Simulation summary

According to r2SCAN, the thallium praseodymium molybdenum oxide TlPrMo<sub>2</sub>O<sub>8</sub> (P4/nnc) (remark: without LO-TO splitting) has a highest zone-center phonon frequency of 937 cm⁻¹. At the r2SCAN+rVV10 level, Sm<sub>4</sub>NBr<sub>2</sub>Cl<sub>3</sub> (C2/m) shows a volume of 25 Å³ per atom. According to r2SCAN, the zirconium aluminum germanide ZrAl<sub>2</sub>Ge<sub>2</sub> (Cmcm) has an interband ε2 (0.5 eV) of 86, an interband ε2 (0.75 eV) of 42, an interband ε2 (1 eV) of 25, an interband ε2 (1.25 eV) of 24, an interband ε2 (1.5 eV) of 29 and an interband ε2 (2 eV) of 38. According to r2SCAN, a (1 1 0)-oriented surface of cerium osmium boride CeOs<sub>4</sub>B<sub>4</sub> (P4<sub>2</sub>/n) (outermost layer half a layer of Ce, subsurface B) has a moment within spheres of topmost atoms (Ce) of 0.92 μB. At the r2SCAN level, Ni<sub>9</sub>Al<sub>2</sub>Sn intermetallic (P4/mmm) shows an interband ε2 (0.5 eV) of 36, an interband ε2 (0.75 eV) of 60, an interband ε2 (1 eV) of 68, an interband ε2 (1.25 eV) of 60, an interband ε2 (1.5 eV) of 42 and an interband ε2 (2 eV) of 23. According to MACE-MPA-0 (machine-learned potential), the lanthanum copper sulfide La<sub>2</sub>Cu<sub>2</sub>S<sub>5</sub> (P4<sub>2</sub>/m) has a volume of 22 Å³ per atom. According to r2SCAN+rVV10, melt-quenched amorphous Ge<sub>26</sub>Se<sub>61</sub>S<sub>13</sub> (remark: a learned potential made the glass) has a density of 3.890 g/cm³, a Young's modulus of 13.780 GPa, a mean coordination of 2.523, a mean bond length of 2.347 Å and a formation energy of -0.162 eV/atom. According to r2SCAN+rVV10 shifted to the HSE06 gap, CsCdRhBr6 (P312) has a refractive index at 589 nm (across c) of 2.02 and a refractive index at 589 nm (along c) of 1.96. According to r2SCAN+rVV10, the calcium antimonide CaSb<sub>2</sub> (P2<sub>1</sub>/m) has a reflectance (450 nm) of 54 %, a reflectance (550 nm) of 56 %, a reflectance (633 nm) of 57 % and a reflectance (650 nm) of 57 %. At the r2SCAN with HSE06 band edges level, Zr vacancy in NaRhZrO4 (Imma) shows an emission width at 300 K (hole capture at charge -3) of 0.43 eV. At the r2SCAN level, Cu<sub>6</sub>GaO<sub>8</sub>Cl (Fm-3m) shows a net magnetic moment of 0.0 μB per atom. At the r2SCAN level, CoPd intermetallic (R-3m) shows a site moments (Co) of 2.15 μB and a site moments (Pd) of 0.26 μB. When Co0.5Pd0.5 (alloy, Fm-3m) is measured, the ordered moment is 1.97 μB (for Co, magnetic diffuse neutron scattering). When CoPd (phase not stated) is measured, the ordered moment is 0.35 μB (for Pd, neutron diffraction). According to M06-SX, rocksalt ScS (Fm-3m) has a volume of 18 Å³ per atom. Experiment gives it a volume of 17.23 Å³/atom (diffraction). According to r2SCAN, the palladium aluminum chromium oxide PdAlCrO<sub>6</sub> (P4<sub>2</sub>nm) (T = 300 K) has a cubic forces at classical thermal displacements percent of harmonic of 12, a four phonon percent of heat carrying phonons scattering of 2 and a tunnelling percent of conductivity of 1. At the r2SCAN level, perovskite-type NdRh3B shows a plasma frequency of 3.70 eV, a rms Fermi velocity of 3.81 ×10⁵ m/s, a resistivity times mean free path of 16.6 ×10⁻¹⁶ Ω m² and a spin polarisation of current of -31 %. According to rVV10, ordered Hf<sub>0.25</sub>Zr<sub>0.75</sub>S<sub>0.25</sub>Te<sub>1.75</sub> (P3m1) has a formation energy of -0.9 eV per atom. According to rVV10, a Se atom occupying a Cl lattice site (SeCl) in SrH<sub>4</sub>O<sub>2</sub>Cl<sub>2</sub> (C2/c) (on 1 of 8 sublattice sites) has a substitution energy of 3.4 eV. At the HSE06 with spin–orbit coupling level, ordered W<sub>0.5</sub>Mo<sub>0.5</sub>S<sub>2</sub> (P-3m1) shows a undoped Seebeck coefficient (900 K) of -86 μV/K. At the r2SCAN level, Sc12Ni6Te (Im-3) shows a unscreened plasma energy of free electrons of 1.86 eV, a lowest plasmon of 13.51 eV, a sunlight absorbed by an opaque piece of 46 %, a daylight through a 10 nm film of 24 % and a mean interband ε2 from 800 to 2500 nm of 37. According to r2SCAN+rVV10, Ca<sub>3</sub>Rh<sub>2</sub>Bi<sub>4</sub> intermetallic (C2/m) has a mean Bader charge (Ca) of 1.38 e, a mean Bader charge (Rh) of -0.77 e and a mean Bader charge (Bi) of -0.65 e. At the r2SCAN level, MgHf<sub>2</sub>Ir<sub>2</sub> intermetallic (P4/mbm) shows a field gradient Vzz (Mg) of 2.97 ×10²¹ V/m², a field gradient's asymmetry (Mg) of 0.00, a quadrupole coupling size (Mg) of 14.3 MHz, a highest NQR line (Mg) of 4.29 MHz and a field gradient's asymmetry (Hf) of 0.32. At the r2SCAN with spin–orbit coupling level, electrons in SrY2Si2S8 (Cc) shows a Seebeck coefficient at 600 K (doping 1e+18 per cm³) of -739 μV/K, a Seebeck coefficient at 600 K (doping 1e+19 per cm³) of -541 μV/K, a Seebeck coefficient at 600 K (doping 1e+20 per cm³) of -342 μV/K and a Seebeck coefficient at 600 K (doping 1e+21 per cm³) of -140 μV/K. According to r2SCAN with HSE06 band edges, Se vacancy in Cu2Al2SeS3 (C2) (in the growth that favours it most) has a formation energy with Fermi level at valence band top (charge +2) of 1.07 eV, a formation energy with Fermi level at valence band top (charge +1) of 2.64 eV, a formation energy with Fermi level at valence band top (charge 0) of 2.47 eV, a formation energy with Fermi level at valence band top (charge -1) of 4.46 eV, a formation energy with Fermi level at valence band top (charge -2) of 7.12 eV and a formation energy with Fermi level at valence band top (charge -3) of 10.84 eV. According to PET-OMAD-S (machine-learned potential), AuPd2In (I4/mmm) has a lowest optical phonon at the zone centre (negative if imaginary) of 120.3 cm⁻¹.